DFT results

Crystal  Symmetry  Case  measured  Functional  Remark  Result
tetragonal BaIrZnIn$_{2}$  P4/mmm  -  -  r²SCAN  -  total spin moment (SOC included) 0.27 μB per formula unit
BiAlO3/CaHf0.25Ti0.75O3 on BiAlO3(001)  -  -  -  a dielectric-dependent hybrid + SOC  -  barrier height for holes going from BiAlO$_{3}$ to CaHf$_{0.25}$Ti$_{0.75}$O$_{3}$ 1.041 eV; calculated band gap of BiAlO$_{3}$ 2.973 eV; calculated band gap of CaHf$_{0.25}$Ti$_{0.75}$O$_{3}$ 4.099 eV
tetragonal ordered Mg$_{0.5}$Hg$_{0.25}$Zn$_{0.25}$S  I$\bar{4}$2m  electron transport  -  HSE06 + SOC  -  peak thermoelectric power factor per relaxation time at 300 K 1.9 ×10¹⁰ W/(m K² s); peak thermoelectric power factor per relaxation time at 600 K 5.3 ×10¹⁰ W/(m K² s); peak thermoelectric power factor per relaxation time at 900 K 9.4 ×10¹⁰ W/(m K² s)
orthorhombic La$_{12}$AlSi$_{5}$  Immm  -  -  r²SCAN  -  CIELAB lightness L* 80; CIELAB red-green coordinate a* -1; CIELAB b* 3; CIELAB chroma C* 3
SnS/CdPSe$_{3}$ vdW heterojunction  -  -  -  HSE06 with r²SCAN's spin-orbit shift  -  calculated band gap of CdPSe$_{3}$ 2.37 eV; calculated band gap of SnS 2.13 eV
tetragonal LaBiOS$_{2}$  -  electron transport  -  r²SCAN + SOC  The undoped crystal's own electrons and holes change the coefficient by 10 μV/K or more up to 10¹⁸ per cm³ at 600 K and up to 10¹⁹ at 900 K, and the second set's often at heavier doping and lower temperature too. Those values hang on the gap, and on giving electrons and holes the same relaxation time. r2SCAN usually makes a gap too narrow. HSE06 gives these bands a gap of 0.68 eV  peak thermoelectric power factor per relaxation time at 300 K 14 ×10¹⁰ W/(m K² s); peak thermoelectric power factor per relaxation time at 600 K 26 ×10¹⁰ W/(m K² s); peak thermoelectric power factor per relaxation time at 900 K 38 ×10¹⁰ W/(m K² s)
SrCa4O5  C2/m  -  -  DD-r²SCANH with spin-orbit coupling  -  calculated band-gap energy 6.53 eV
orthorhombic ZrNiZn$_{2}$  Cmcm  -  -  r²SCAN  -  shear modulus 45.0 GPa; Young's modulus 121 GPa; ν 0.35; volumetric mass density 7.75 g/cm^3; bulk modulus under hydrostatic loading 133 GPa; Ranganathan–Ostoja-Starzewski anisotropy index 2.0
rhombohedral RbLi2SbI6  R-3, #148  -  -  r²SCAN+rVV10  -  EFG asymmetry parameter η at the Sb site 0.00; magnitude of the Sb quadrupole coupling constant 5.98 MHz; max. NQR freq. (Sb) 1.79 MHz; principal component of the electric field gradient at the iodine site 34.1 ×10²¹ V/m²; EFG asymmetry parameter η at the I site 0.08; magnitude of the I quadrupole coupling constant 567 MHz
monoclinic Bi$_{2}$In$_{4}$S$_{9}$  P2$_{1}$/m  -  -  r²SCAN+rVV10  -  energy above the convex hull 4 meV/atom; cohesive energy (E$_{coh}$) 3.56 eV per atom; volumetric mass density 5.50 g/cm^3; ΔH$_{f}$ (incl. SOC) -0.628 eV per atom
CoSbS3  Pnma  -  -  r²SCAN  -  conduction-band effective mass 1.00 m_e
Y2MgVO6  R-3  -  -  r²SCAN+U  -  mean atomic volume 11.1 A^3/atom
P63/mmc Ti3SiC2(10-12) on Fm-3m PbSe(100)  -  -  -  r²SCAN+rVV10  -  minimum distance across the interface d$_{min}$ 2.42 Å
tetragonal MoVAl$_{6}$  P4/mmm  -  -  HSE06  -  frequency of the lowest Γ-point optical mode (negative values denote imaginary frequencies) 149.5 cm-1
rhombohedral BaPbF$_{6}$  R$\bar{3}$  -  -  r²SCAN  -  energy above the convex hull 0.0 meV/atom; cohesive energy (E$_{coh}$) 4.23 eV per atom; volumetric mass density 6.32 g/cm^3; ΔH$_{f}$ (incl. SOC) -2.927 eV per atom
tetragonal Y$_{2}$Pt$_{2}$In  P4/mbm  -  -  PET-MAD-S 1.6 (machine-learned potential)  -  G$_{Hill}$ 33.89 GPa; Hill-averaged Young's modulus 90.47 GPa; c$_{11}$ 125.1 GPa; c$_{12}$ 81.85 GPa; c$_{13}$ 73.17 GPa; c$_{33}$ 116.0 GPa
perovskite LaWN$_{3}$  -  -  -  r²SCAN  -  ΔH$_{f}$ -1.22 eV per atom
orthorhombic CaCu  Pnma  -  -  r²SCAN  -  interband contribution to ε$_{2}$ at 3 eV 4.6; interband contribution to ε$_{2}$ at 5 eV 2.7
tetragonal La$_{2}$Pd$_{3}$ZnSn$_{4}$  P$\bar{4}$m2  -  -  r²SCAN  -  N(E$_{F}$) with SOC 0.38 per eV per atom
orthorhombic CsNdZnSe$_{3}$  Cmcm  -  -  r²SCAN+rVV10  -  principal component of the electric field gradient at the cesium site 4.02 ×10²¹ V/m²; EFG asymmetry parameter η at the Cs site 0.68; magnitude of the Cs quadrupole coupling constant 0.334 MHz; max. NQR freq. (Cs) 0.068 MHz; principal component of the electric field gradient at the zinc site -4.22 ×10²¹ V/m²; EFG asymmetry parameter η at the Zn site 0.20
tetragonal Cd$_{2}$SiS$_{4}$  I$\bar{4}$2m  -  -  a hybrid's calculation of manganese's light (HSE06 ΔSCF on r²SCAN+U's structure, scaled to measurement)  -  luminescence energy of divalent manganese 1.901 eV
ZnPb3Te4  R3m  -  -  r²SCAN  -  mean atomic volume 41.1 A^3/atom
HfGaS2  R-3m  -  -  r²SCAN  -  ΔH$_{f}$ -1.17 eV per atom
TaPt3  Pmmn  -  -  r²SCAN  -  interband contribution to ε$_{2}$ at 3 eV 26; interband contribution to ε$_{2}$ at 5 eV 12
Ta$_{4}$AlC$_{3}$ MAX phase  -  -  shear modulus = 132 GPa, Young's modulus = 324 GPa  r²SCAN  -  shear modulus 159 GPa; Young's modulus 393 GPa
orthorhombic ZrCuGe  Pnma  -  -  r²SCAN  -  a-axis resistivity at 300 K 23 μΩ cm; ρ$_{b}$(300 K) 48 μΩ cm; ρ$_{c}$(300 K) 42 μΩ cm
Mg2Al2S5  P-3m1  Mg on Al's site  -  r²SCAN+rVV10 with HSE06 band edges  further charges may be stable  full width at half maximum of the emission band at 300 K for electron capture at charge 0 0.45 eV
Ba2Au4Sn3Bi  P-4m2  -  -  r²SCAN  -  minimum Au–Sn interatomic distance 2.72 Å; minimum Au–Bi interatomic distance 2.91 Å; minimum Ba–Au interatomic distance 3.64 Å
4H-AlN  P63mc  holes  -  r²SCAN + SOC  -  absolute Seebeck coefficient S(T = 900 K) at doping level N = 1e+18 cm⁻³ 819 μV/K; absolute Seebeck coefficient S(T = 900 K) at doping level N = 1e+19 cm⁻³ 622 μV/K; absolute Seebeck coefficient S(T = 900 K) at doping level N = 1e+20 cm⁻³ 425 μV/K; absolute Seebeck coefficient S(T = 900 K) at doping level N = 1e+21 cm⁻³ 241 μV/K
cubic ordered CdTe$_{0.75}$Se$_{0.25}$  P$\bar{4}$3m  substitutional Li on the Cd site  -  DD-RSH-CAM  -  (1-/0) defect level above the top of the valence band 0.08 eV; (1-/0) defect level below the bottom of the conduction band 1.76 eV
trigonal CdAl$_{2}$SnO$_{6}$  P$\bar{3}$m1  -  -  r²SCAN+D3(BJ)  without LO-TO splitting  highest Γ-point phonon frequency 932 cm-1
triclinic C$_{20}$H$_{20}$N$_{4}$O$_{6}$S$_{2}$  P$\bar{1}$  -  -  r²SCAN+rVV10  -  hole mass along an axis tilted 9° from [110] 9.8 m_e; hole mass along an axis tilted 18° from [1$\bar{1}$0] 11 m_e